Calculations on Ba3NiO5 in I4/mcm with r2SCAN+U yield an atomic volume of 17.0 Å^3/atom. With rev-vdW-DF2, we obtain for NbSe2 (niobium diselenide) in P6_3mc (-0.5% axial strain in the [11-20] direction) an atomic volume of 21.6 Å^3/atom. Experiment gives unstrained NbSe2 (P-6m2) a volume of 21.56 Å³/atom (diffraction). Calculations on Ag3Pt in I4/mmm with DFT (PBEsol) yield an atomic volume of 16.1 Å^3/atom. Calculations on HoTi3Sn in Pmma with r2SCAN meta-GGA yield an atomic volume of 21.2 Å^3/atom. Calculations on SrB2ZrS3O3 in P1 with HSE06 hybrid DFT yield an atomic volume of 16.7 Å^3/atom. Calculations on TiTe3O8 (titanium tellurite) in Ia-3 with HSE06 hybrid DFT yield an atomic volume of 14.3 Å^3/atom. In experiments on TiTe3O8 (Ia-3), the volume is 13.73 Å³/atom (diffraction). Calculations on Rb2Zn2ThSeS4 in Cmc2_1 with r2SCAN meta-GGA yield an atomic volume of 27.8 Å^3/atom. With r2SCAN meta-GGA, we obtain for Ca3Rh2Ga9 in Immm an atomic volume of 18.1 Å^3/atom. Calculations on CaPbFeGaO5 in P2_12_12_1 with r2SCAN+U yield an atomic volume of 13.2 Å^3/atom. With r2SCAN meta-GGA, we obtain for T′-lanthanum cuprate ((110) plane strained biaxially by +3%) an atomic volume of 15.0 Å^3/atom. Experimentally, unstrained La2CuO4 (Cmce) has a volume of 13.58 Å³/atom (diffraction). Calculations on LiTiSi2O6 clinopyroxene in C2/c with MACE-MPA-0+D3(BJ) (machine-learned potential) yield an atomic volume of 10.6 Å^3/atom. With r2SCAN meta-GGA, we obtain for LiMn3O6 in C2/c an atomic volume of 10.2 Å^3/atom.